compound  symmetry  system  expt.  method  remark  result
Y₂MgP  R3̄m  -  -  r2SCAN+rVV10  -  reflectance (450 nm) 47 %; reflectance (550 nm) 42 %; reflectance (633 nm) 32 %; reflectance (650 nm) 31 %
paramelaconite (Cu₄O₃)  -  -  -  r2SCAN+rVV10  -  shear modulus 21.8 GPa; Young's modulus 62.2 GPa
LiSc₂NbN₄  Fmm2  -  -  r2SCAN shifted to the HSE06 gap  -  calculated onset above band gap 0.56 eV; onset of direct absorption at 10 per μm 2.91 eV; direct absorption at 589 nm 0.42 per μm; efficiency of an ideal solar cell 0.5 μm thick by direct absorption 13.1 %
Cs₃SeO₄H  P4̄3m  -  -  r2SCAN  -  formation energy -1.2 eV/atom
V₂S  P4/nmm  -  -  r2SCAN+rVV10  -  log moment slope with log volume 5.15; hydrostatic bulk modulus 58.2 GPa
P6/mmm ZrB2(10-11) on P21/c La2SiO5(010)  -  -  -  r2SCAN+rVV10 with HSE06 band edges  this method failed a lab check: a barrier's change between two metals on one substrate  electron barrier 2.07 eV; hole barrier 4.18 eV
HfS2I2  C2/m  -  -  r2SCAN+D4  -  net magnetic moment 0.0 μB/atom
TiRhPdGa  I4̄m2  -  -  r2SCAN  -  nearest neighbours (Rh–Ga) 2.69 Å; nearest neighbours (Ti–Pd) 2.69 Å; nearest neighbours (Ti–Rh) 2.69 Å
KAg₂SbS₄  I4̄2m  -  volume 25.01 Å³/atom (diffraction)  LDA  -  volume 24 Å³/atom
MgHg₃S₂Te₂  R3m  +2% (0001) biaxial strain, out-of-plane dimension fixed  -  PBEsol  -  energy relative to the unstrained cell 7.259 meV/atom; mean in-plane stress, positive in tension 1.889 GPa
Au₃SbS₃  R3c  temperature: 600 K  -  r2SCAN  -  cubic forces at classical thermal displacements percent of harmonic 29; four phonon percent of heat carrying phonons scattering 36; tunnelling percent of conductivity 24
HfNi₂Si₂  I4/mmm  (0 0 1) slab, outermost layer Hf, subsurface Si  -  r2SCAN  -  work function 3.0 eV
CsK₂NpO₅  Immm  -  -  HSE06  -  calculated band gap 3.1 eV
K₄Tl₃ScO₈  R3̄m  -  -  r2SCAN  -  r2SCAN gap without the coupling 1.44 eV
antiperovskite Dy₃AlC  -  n-type carriers  -  HSE06  -  Seebeck coefficient at 900 K (doping 1e+18 per cm³) -18 μV/K; Seebeck coefficient at 900 K (doping 1e+19 per cm³) -20 μV/K; Seebeck coefficient at 900 K (doping 1e+20 per cm³) -35 μV/K; Seebeck coefficient at 900 K (doping 1e+21 per cm³) -75 μV/K
CdGa2I2Br2  C2/m  -  -  HSE06  -  calculated band gap 2.5 eV